r2SCAN+rVV10 run on Mg3HgBr8 in R-3m finished: heat of formation = -1.40 eV/atom
r2SCAN meta-GGA run on Pu2Si3 in Cmcm finished: modulus of elasticity in shear = 60 GPa, E = 146 GPa
r2SCAN + SOC run on CaZnSnAs2 in Cmc2_1 finished: energy separation of the spin-split valence bands = 2 meV, spin-orbit-induced spin splitting in the conduction band = 11 meV, k-linear conduction-band spin-splitting coefficient = 0.31 eV Å
MEAM (force field) run on Cu3Au-type TiPt3, P = 4 GPa finished: volume = 15.1 Å3/atom [measured: TiPt3 (Pm-3m) at ambient pressure: volume 14.80 Å³/atom (diffraction)]
r2SCAN+rVV10 with HSE06 band edges run on La3CuGeSe7 in P63, Mg on La's site, in the growth that favours it most (remark: further charges may be stable) finished: defect formation energy E^f for a mid-gap Fermi level = 0.75 eV
r2SCAN shifted to the HSE06 gap + SOC run on Ca2PbSi3O9 in P-1 finished: refractive index at 589 nm for light polarized at 34° to b = 1.79, RI at 589 nm (8° from the c axis) = 1.79, refractive index at 589 nm for light polarized at 45° to a = 1.82
r2SCAN+rVV10 run on HgCd3 in P6_3/mmc finished: magnetic moment = 0.00 Bohr magnetons per atom
r2SCAN meta-GGA run on Rb4IrO5 in I4 finished: basal-plane hole effective mass = 32 m0, hole effective mass along c = 15 m0
r2SCAN+U run on Co2(OH)3Br in C2/m finished: T_CW = -16 K
r2SCAN meta-GGA run on Hf4CoP in P4/mcc (remark: without LO-TO splitting) finished: highest-frequency Γ mode without LO–TO splitting = 305 cm^-1
r2SCAN meta-GGA run on InAsO4 in Cmcm finished: electron Fröhlich parameter α_e = 1.68, polaron binding energy E_pol (electron) = 93 meV, e⁻ polaron eff. mass = 0.42 m0, Fröhlich α (holes) = 4.18, binding energy of the hole polaron = 244 meV, averaged LO-phonon energy E_LO = 54 meV
r2SCAN meta-GGA run on SrRuF6 in R-3m finished: in-plane electron effective mass m*_ab = 29 m0, m_e* along c = 18 m0